First-principles data

| compound | space group | functional | cell volume per atom [A^3/atom] | measured |
|---|---|---|---|---|
| YTiN2 | C2/m, no. 12 | GGA-PBEsol | 11.5 | - |
| InGeSe3 | P-31m | r2SCAN+rVV10 | 25.6 | - |
| Nd3Pt4 | R-3, no. 148 | r2SCAN meta-GGA | 22.3 | - |
| Au3Cu | Pm-3m, no. 221 | GGA-PBEsol | 15.7 | volume 15.76 Å³/atom (diffraction) |
| NaNiP | P4/nmm, no. 129 | r2SCAN meta-GGA | 16.2 | - |
| Zr6AlGaN2 | Amm2, no. 38 | r2SCAN meta-GGA | 17.3 | - |
| YSH | P6_3/mmc, no. 194 | PET-OMat-S (machine-learned potential) | 15.2 | - |
| Hf3C2S | P6_3/mmc, no. 194 | r2SCAN meta-GGA | 14.1 | - |